Computed values

Ta5Nb3W8 (space group Cmm2) | HSE06 hybrid DFT | bulk elastic modulus 258 GPa
tetragonal AlBr5Cs2 (space group P4/mmm, no. 123) | r2SCAN meta-GGA | volume per atom 38.9 Å³ per atom
orthorhombic Ca2O4Sn (space group Imma, no. 74), Sb_Sn, in the growth regime where the defect forms most readily | r2SCAN with HSE06 band edges (remark: further charges may be stable) | defect formation energy ΔHD,q (q = +1, EF = EV) -2.81 eV | defect formation energy ΔHD,q (q = -1, EF = EV) 4.37 eV
monoclinic Cu2MnO8Ti2 (space group C2/m, no. 12) | HSE06, on the structure from r2SCAN+U | electronic dielectric constant 5.31
rhombohedral Mo13PdS26 (space group R3, no. 146) | r2SCAN+rVV10 | formation energy from the elements -0.94 eV per atom
trigonal CsO8S2Y (space group P-3, no. 147) | HSE06 hybrid DFT | computed band-gap energy 7.61 eV
orthorhombic Ca2Ge6PdPt (space group Amm2, no. 38) | r2SCAN meta-GGA | volume per atom 19.8 Å³ per atom
monoclinic Ga2La3Li2 (space group C2/m, no. 12) | DFT (PBEsol) | electronic density of states near the Fermi level (within about 0.2 eV) 0.804 states/eV per atom
Al2MgO4 glass, Si_Al | HSE06 hybrid DFT (remark: this method failed its lab check; a learned potential made the glass; the carrier often lies away from the defect) | σ[ε(+1/0)] over sites, level referenced to the VBM 0.18 eV | σ[ε(0/-1)] over sites, level referenced to the VBM 0.36 eV
tetragonal Al5Co2Ru3 (space group P4/mmm, no. 123) | optB88-vdW (remark: doubtful: the k-mesh, or the interpolation on it, may be too coarse) | electronic density of states near the Fermi level (within about 0.2 eV) 0.667 states/eV per atom
cubic Cl6SnTl2 (space group Fm-3m, no. 225), hole transport | r2SCAN + SOC | maximum PF/τ at 300 K 41 ×10¹⁰ W/(m K² s) | maximum PF/τ at 600 K 64 ×10¹⁰ W/(m K² s) | maximum PF/τ at 900 K 69 ×10¹⁰ W/(m K² s)
InNbO4 (space group P2/c), (010) surface, ending in 2 O over In, from the bulk band edges | HSE06 hybrid DFT | valence band maximum below the vacuum level 7.92 eV
orthorhombic BaMgP2Sr (space group Cmc21, no. 36) | r2SCAN+rVV10 and r2SCAN | maximum e33 over all directions 0.57 C/m² | maximum longitudinal piezoelectric strain constant 15.9 pC/N | max. piezo charge constant d (shear mode) 23.6 pC/N | magnitude of the hydrostatic piezoelectric strain constant 4.4 pC/N | highest longitudinal piezoelectric coefficient g 111 mV m/N | largest squared thickness coupling factor 4.1 %
Si(110)–Ni3Si interface | r2SCAN meta-GGA | interfacial energy 0.65 J m-2
trigonal IKO6Pt (space group P312, no. 149) | r2SCAN meta-GGA | VB1–VB2 splitting 0.07 eV
tetragonal AgNb8 (space group I4/mmm, no. 139), biaxially strained by -1% in the (001) plane | PET-OMat-S (machine-learned potential) | lowest zone-center optical phonon frequency (negative if imaginary) 102.8 cm^-1
tetragonal Cd5PoS4 (space group I-4m2, no. 119) | r2SCAN+rVV10 | formation energy relative to the convex hull 35 meV atom⁻¹ | cohesive energy 2.79 eV per atom | volumetric mass density 5.48 g cm⁻³ | DFT+SOC formation energy -0.637 eV per atom
orthorhombic Ag3AsS4 (space group Pmn21, no. 31) | HSE06+D3 | volume per atom 21.7 Å³ per atom; vs experiment: volume = 22.33 Å³/atom (diffraction)
trigonal CdHgMgS3 (space group P3m1, no. 156), at the lattice parameters of MgHgZnS3 | HSE06@PBE | computed lowest direct bandgap 1.883 eV
monoclinic BiGeO4Rb (space group P21/m, no. 11) | r2SCAN meta-GGA | average electron effective mass 1.30 m_e
tetragonal MgO2Sr (space group P4/mmm, no. 123) | MN12-SX | computed lowest direct bandgap 4.038 eV
infinite-layer CuO2Sr (space group P4/mmm, no. 123), T = 300 K | r2SCAN meta-GGA | intragrain lattice thermal conductivity along a for a grain size of 100 nm 8.2 W/(m·K) | lattice thermal conductivity κL of an individual 100 nm crystallite along the b axis 8.2 W/(m·K) | c-axis κph within one 100 nm crystallite 4.7 W/(m·K)
ZnTe0.1875Se0.8125/CdS heterostructure on a (001) InP substrate | HSE06 + SOC | CBO (CdS − ZnTe0.1875Se0.8125) -0.667 eV | VBO (ZnTe0.1875Se0.8125 − CdS) 0.890 eV | computed band gap of ZnTe0.1875Se0.8125 1.869 eV | computed band gap of CdS 2.092 eV
MnNiAs (space group P-62m), (10-10) surface, ending in Mn over As | r2SCAN meta-GGA | perpendicular relaxation of the outermost manganese atoms away from the slab's central plane -0.17 Å